First-principles data

DFT-r2SCAN run on Sr2Au3ZnGe4 in P-4m2 finished: Au 5d PDOS per atom integrated over occupied states = 9.6, barycentre of the filled part of the Au 5d band referenced to the Fermi energy = -5.22 eV, Zn 3d PDOS per atom integrated over occupied states = 10, barycentre of the filled part of the Zn 3d band referenced to the Fermi energy = -7.52 eV, Ge 4s PDOS per atom integrated over occupied states = 1.7, barycentre of the filled part of the Ge 4s band referenced to the Fermi energy = -8.47 eV
DFT-r2SCAN run on BaCaRu2Ge2 in P4mm finished: bulk modulus B0 = 44 GPa
DFT-PBEsol run on NbIr3 in P63/mmc finished: V/N = 14.6 Å³/atom; vs measured: NbIr3 (Pm-3m): volume 14.75 Å³/atom (diffraction)
DFT-r2SCAN run on Pt7Ni2 in P-31m finished: total magnetic moment per atom = 0.45 μB per atom
MS-B86bl run on Cu3AsS4 in P-43m, +3% [001] uniaxial strain finished: density of states within about 0.2 eV of the Fermi energy = 0.321 states/eV per atom, strain-induced change in total energy = 3.078 meV per atom, uniaxial stress (tension positive) = 1.997 GPa
HSE06 + SOC run on BiZnInS4 in Imma, conduction-band electrons finished: Seebeck coefficient at 600 K and a carrier concentration of 1e+18 cm⁻³ = -410 μV K⁻¹, Seebeck coefficient at 600 K and a carrier concentration of 1e+19 cm⁻³ = -221 μV K⁻¹, Seebeck coefficient at 600 K and a carrier concentration of 1e+20 cm⁻³ = -90 μV K⁻¹
r2SCAN+rVV10 run on Ba3Ge4Se in I4/mcm finished: shear modulus = 24 GPa, E = 60 GPa
DFT-r2SCAN run on K2Na3InO4 in Pnnm finished: second-order elastic constant C11 = 77.1 GPa, second-order elastic constant C12 = 21.1 GPa, second-order elastic constant C13 = 41.7 GPa, second-order elastic constant C22 = 79.2 GPa, second-order elastic constant C23 = 37.4 GPa, second-order elastic constant C33 = 93.2 GPa
r2SCAN+rVV10 shifted to the HSE06 gap run on Rb2SrCuCl5 in Cmc21 finished: absorption threshold for vertical transitions at α = 1 μm⁻¹ = 4.13 eV, calculated energy difference ΔE (absorption onset minus band gap) = 0.15 eV, absorption threshold for vertical transitions at α = 10 μm⁻¹ = 5.91 eV, direct contribution to the absorption coefficient at 589 nm = 0.00 per μm, ideal solar cell efficiency η (thickness L = 0.5 μm, direct absorption) = 0.0 %
DFT-r2SCAN run on MnSn3S6 in P21/m finished: electron DOS effective mass = 1.5 m_0, conduction band effective density of states Nc at 300 K = 4.6e+19 cm⁻³, energy of the next same-spin conduction band above the lowest conduction band = 0.13 eV, hole eff. mass = 3.5 m_0, hole density-of-states effective mass = 4.0 m_0, effective valence band density of states (300 K) = 2e+20 cm⁻³
DFT-r2SCAN run on BaCa(BO3)F in Cm finished: refractive index n for polarisation along θ = 8° from z, φ = 0° from x = 1.645, refractive index n for polarisation along θ = 82° from z, φ = 180° from x = 1.686, refractive index for light polarized along the b axis = 1.694
DFT-r2SCAN run on Sr2CaO3 in Fddd, at 300 K finished: frequency at 50% cumulative lattice thermal conductivity for 100 nm grains = 77 cm-1, frequency at 90% cumulative lattice thermal conductivity for 100 nm grains = 176 cm-1
r2SCAN+U run on Mn12O17F7 in P1 finished: total magnetic moment per atom = 1.19 μB per atom
DFT-r2SCAN run on LaNiAgSn2 in P4/nmm finished: mean Bader effective charge QB of La = 1.52 e, mean Bader effective charge QB of Ni = -0.66 e, mean Bader effective charge QB of Ag = -0.44 e, mean Bader effective charge QB of Sn = -0.21 e
r2SCAN with HSE06 band edges run on RbZnBe3F9 in P-6c2, aluminum-for-beryllium substitution, in the growth limit that most favours this defect finished: defect formation energy ΔHD,q (q = +1, EF = EV) = -3.76 eV, defect formation energy ΔHD,q (q = 0, EF = EV) = 3.31 eV, defect formation energy ΔHD,q (q = -1, EF = EV) = 9.39 eV
DFT-HSE06 run on NaIrTe2 in P-3m1 finished: V/N = 25.1 Å³/atom